Computed values

YAu₈Sc₇S₁₆ [R3̄m] by r²SCANh => magnetic moment per atom 0.00 Bohr magnetons per atom
Ti₂AgAl [P4/mmm] by r2SCAN => plasma frequency ω_p 4.59 eV, rms electron group velocity at E_F 4.82 ×10⁵ m/s, product of resistivity and mean free path 12.4 ×10⁻¹⁶ Ω m², lowest Drude plasma frequency 3.73 eV, maximum plasma frequency 4.97 eV, ρ × λ (best axis) 11.0 ×10⁻¹⁶ Ω m²
ZnGaAlSe4 [I-4], at 300 K by r2SCAN => lattice thermal conductivity along the a axis 7.6 W/(m·K), κ_ph ∥ b 7.6 W/(m·K), lattice thermal conductivity along [001] 11 W/(m·K)
Cs₂BiSb [P2₁] by r²SCAN+rVV10 => magnetic moment per atom 0.00 Bohr magnetons per atom
hexagonal perovskite Ba₅Nb₄O₁₅ by HSE06 => calculated smallest valence-to-conduction band separation at the same k-point 4.27 eV, mass density 6.28 g cm⁻³, energy above the lowest-energy combination of other phases -21 meV/atom [experiment: smallest direct gap = 3.9 eV (powder, diffuse reflectance)]
Cd₂P₆O₁₇ [P2₁/c] by r2SCAN => conduction-band effective mass at 10° from the normal to the (001) plane 0.51 m₀, m_e* along b 0.56 m₀, electron effective mass at 10° from the a axis 0.60 m₀
ordered InP₀.₄As₀.₆ [Imm2] by PBEsol => lowest optical-branch frequency at the BZ center (negative for an imaginary mode) 45.24 1/cm, directionally averaged lattice thermal conductivity κ_L at 300 K 29.37 W/(m·K), isotropic average of the lattice thermal conductivity tensor at 300 K in the absence of isotopic disorder 29.44 W/(m·K)
Sn3Te2Se [P-3m1], (10-12) surface, ending in Sn3Te2Se over Sn3Te2Se by r²SCAN+rVV10 => outward relaxation of surface Sn atoms relative to the slab center -0.13 Å, outward relaxation of surface Te atoms relative to the slab center -0.01 Å, outward relaxation of surface Se atoms relative to the slab center -0.17 Å
Fr2RbPbF6 [Fm-3m] by r2SCAN => electric field gradient V_zz at Pb 0.00 ×10²¹ V/m², electric field gradient V_zz at F 6.97 ×10²¹ V/m², EFG asymmetry (F) 0.00
Al2SiO5 [Pnnm], Al on Si's site by HSE06 (remark: further charges may be stable) => (1+/1-) level relative to the valence band maximum 1.10 eV, (1+/1-) level's depth below the conduction band minimum 5.72 eV
Ti₄Zn₃Ga [Pmmm] by r2SCAN => elastic shear modulus 68 GPa, modulus of elasticity 172 GPa
SiC [F-43m], Se migration by the vacancy mechanism, 3C, on Si's site, paired with a vacancy of Si, charge 0, unpaired electrons: 2 by r2SCAN (remark: In r2SCAN the search met a form with two or more host atoms on other elements' sites, 1.6 eV under the path's top) => 3D migration barrier 5.27 eV, highest TS energy among impurity hops 0.67 eV
CuAlTe₂ [I4̄2d] by r²SCAN+rVV10 and r²SCAN => hole Fröhlich coupling constant 0.231, hole polaron binding energy 8.4 meV, average LO phonon energy 36 meV
Ca4IrIn [C2/c], 193Ir Mössbauer spectrum by r2SCAN => Ir isomer shift relative to Ir metal 1.67 mm/s
MgC₂ [P4₂/mnm], Au-on-Mg substitution, x_Au = 12.5% by r2SCAN => calculated maximum bandgap in the neighbourhood of the Fermi energy 0.799 eV, calculated HOMO-LUMO energy gap ΔE_HL 0.168 eV
CoGe3 [Cmce] by r2SCAN => density of states at the Fermi level 0.39 per eV per atom
Ca2Co4Ge3P [P4mm] by r2SCAN (remark: metallic, and in good metals electrons carry most of the heat) => Pugh ratio (K/G) 1.44, v_l 5.69 km s⁻¹, transverse acoustic velocity 3.42 km s⁻¹, mean sound velocity v_m 3.78 km s⁻¹, Debye temperature (Θ_D) 452 K, theoretical minimum κ_L 1.1 W/(m·K)
Fe4Te3S [P4mm] by r²SCAN+rVV10 => magnetic moment per atom 0.00 Bohr magnetons per atom
Zr5Ge2Te2 [Cmce] by r2SCAN => real part of the dielectric function at 633 nm 0.18, imaginary part of the dielectric constant at a wavelength of 633 nm 16
a-Ge₃₄Sb₁₆Se₈Te₄₂ by a learned potential => ρ 5.493 g cm⁻³, number density of atoms 31.784 atoms/nm³, average coordination number 3.086
NiO₂ [P6₃mc], calculated at 300 K by r²SCAN+U+rVV10 => frequency at which the normalised accumulated lattice thermal conductivity reaches 50% 165 1/cm, frequency at which the normalised accumulated lattice thermal conductivity reaches 90% 318 1/cm
Sr₂GeO₄ [I4/mmm], calculated at 300 K by r2SCAN => frequency at which the normalised accumulated lattice thermal conductivity reaches 50% 77 1/cm, frequency at which the normalised accumulated lattice thermal conductivity reaches 90% 280 1/cm
Mg2SeTe [I-42d], (110) surface, 4.4 Å film by r²SCAN+D4 => surface energy γ 0.44 J/m^2
Ca4MgF10 [I4/m], electrons by r²SCAN + spin-orbit coupling => Seebeck coefficient at 300 K and a carrier concentration of 1e+18 cm⁻³ -421 uV/K, Seebeck coefficient at 300 K and a carrier concentration of 1e+19 cm⁻³ -229 uV/K, Seebeck coefficient at 300 K and a carrier concentration of 1e+20 cm⁻³ -77 uV/K
BaSr₂TiSn₂O₉ [P3m1] by rigid-ion Morse (force field) => elastic-constant Debye temperature T_D 535.2 K
Ba₆Pd₅O₁₅ [C2] by r2SCAN => E_g (r2SCAN, no SOC) 1.43 eV
Mg2STe [P3m1] by r2SCAN => cell volume per atom 27.8 Å3/atom
cubic BaZrO₃ [Pm3̄m], Co-on-Zr substitution, 1 out of 8 by PBEsol+SOC (remark: doubtful) => net spin magnetization integrated over the cell 1.003 μB, maximum site-projected spin moment 0.759 μB
W₂Co₂₁B₆ [Fm3̄m] by r2SCAN => orientation-averaged linear expansion coefficient α(300 K) 7.8 10⁻⁶/K, average linear thermal expansion coefficient between 300 and 1000 K 8.8 10⁻⁶/K, coefficient of thermal expansion at 300 K in the full quasiharmonic approximation 8.1 10⁻⁶/K, Gruneisen constant at 300 K 1.64, rate of pressure rise with temperature at constant volume at 300 K 6.0 MPa/K, zero-point lattice expansion ΔV/V 0.59 % of volume
Li₃ZrCl₇ [Cm] by r²SCAN+rVV10 => E(VB) − E(VB−1) 0.18 eV
RbPu₂Br₅ [I4/mcm] by r²SCAN+rVV10 => modulus of the Pu atomic spin moment with SO coupling 5.31 μB, net spin moment μ_S from a spin-orbit calculation 11.73 μB per formula unit
Tl₂SiS₃ [P1̄], Tl interstitial, under the most favorable growth conditions for the defect by r²SCAN+rVV10 with HSE06 band edges => formation energy (charge +1, Fermi level at VBM) -0.43 eV, formation energy (charge 0, Fermi level at VBM) 2.08 eV, formation energy (charge -1, Fermi level at VBM) 4.82 eV